crystal & space group & case & functional & remark & result & experiment \\
\hline
As4 Ga2 Mg1 Si1 & I4̄2m & - & r²SCAN & - & κ_lat along the a axis at 300 K from the phonon Boltzmann equation in r2SCAN 21.45 W/(m·K); κL along b at 300 K (r2SCAN, phonon BTE) 21.45 W/(m·K); κph ∥ c (300 K, BTE, r2SCAN) 20.71 W/(m·K); phonon mean free path at 50% cumulative lattice thermal conductivity at 300 K (BTE, r2SCAN) 230.5 nm; κL (avg., isotopically pure, 300 K, r2SCAN-BTE) 21.46 W/(m·K); four-phonon (4ph) share of scattering among the phonons responsible for heat transport at 300 K from the Peierls–Boltzmann equation in r2SCAN 9.0 % & - \\
Cu2 In1 Lu2 & P4/mbm & - & r²SCAN & - & relative increase in electrical resistivity with temperature at 300 K 0.35 % per K; resistivity ρ at T = 77 K 5.9 micro-ohm cm; lowest 8 nm nanowire resistivity among the three axes at 300 K 23 micro-ohm cm; 300 K current-weighted mean free path of conduction electrons 4.8 nm; Drude scattering time τ at 300 K 8.4 fs; electronic thermal conductivity from the Wiedemann–Franz law at 300 K 25 W/(m·K) & - \\
Ag3 Cl2 F6 Sn1 & C2/m & - & r²SCAN & may be too low, without LO-TO splitting & frequency of the highest phonon mode 554 1/cm & - \\
Ce3 O9 Pu2 & I4̄m2 & - & r²SCAN & - & heat of formation -3.62 eV/atom & - \\
orthorhombic LaTiO₃ & Pnma & - & r²SCAN+U & without LO-TO splitting & maximum zone-center phonon frequency (no LO-TO splitting) 655 1/cm & highest zone-centre phonon = 655 cm⁻¹ (300 K, polarized micro-Raman) \\
Mn1 O6 Pt1 Sn1 & P4₂nm & - & r²SCAN+U shifted to the HSE06 gap & - & refractive index for 589 nm light polarised normal to the c axis 2.74; nc(589 nm) 2.89 & - \\
ZrB12 on c-BN(001) & - & - & r²SCAN with HSE06 band edges & this method failed its lab check & n-type SBH 2.71 eV; p-type SBH 3.08 eV & - \\
Si & - & substitutional Sn impurity paired with a substitutional Se impurity & HSE & - & magnetic moment (q = +2) 0 Bohr magnetons; magnetic moment (q = +1) 1 Bohr magnetons; magnetic moment (q = 0) 0 Bohr magnetons & - \\
Hf1 Mg1 Ti1 & P4/nmm & - & r²SCAN & - & avg. Bader charge (Mg) 0.77 e; avg. Bader charge (Hf) -1.11 e; avg. Bader charge (Ti) 0.34 e & - \\
Hf1 Ru2 Si1 & P4/mmm & - & r²SCAN & - & color coordinate L* 73; CIE a* 0.00; CIELAB b* (+ yellow, − blue) 1; C* value in CIELAB color space 1 & - \\
Co1 Sn8 Y4 & Pmm2 & - & r²SCAN & - & net magnetization 0.00 μ_B/atom & - \\
Ag2InBS4 & I-4 & - & ensemble Monte Carlo (on r²SCAN's valleys corrected by HSE06) & - & electron velocity roll-off from the peak field Ep to 2E_p 27 %; electron peak velocity v_peak 1.68 10⁷ cm/s; field E at which electron vd reaches 90% of v_max 42 kV/cm; electron drift mobility in the field direction from Monte Carlo simulation 520 cm²/(V s); electric field at peak electron drift velocity 58 kV/cm; average energy per electron in an electric field of 100 kV/cm 0.542 eV & - \\
CsRbUSe3 & C2/c & - & r²SCAN+rVV10 & - & mean atomic volume 38.7 Å3/atom & - \\
alpha-CsPbBr₃ & - & - & r²SCAN+rVV10 & - & G 9.8 GPa; E-modulus 25.7 GPa; transverse contraction ratio 0.31; mass per unit volume 4.73 g/cc; bulk modulus under hydrostatic loading 22.8 GPa; universal anisotropy index A^U 3.7 & CsPbBr3 (Pnma): Young's modulus = 15.8 GPa, bulk modulus = 15.5 GPa; CsPbBr3 (orthorhombic, Pnma): density = 4.87 g/cm³ (300 K) \\
Bi1 O9 Sb3 & P2₁/m & Sn-on-Bi substitution, in equilibrium with the competing phases the host would decompose into & r²SCAN with HSE06 band edges & - & defect formation energy of the 0 charge state for EF at the valence band edge 2.04 eV; defect formation energy of the -1 charge state for EF at the valence band edge 4.30 eV & - \\
hcp Tb & P6₃/mmc & - & vdW-DF3-opt2 & 4f moments left out & net magnetization 0.00 μ_B/atom & saturation moment per atom = 9.24 μB (extrapolated to 0 K) \\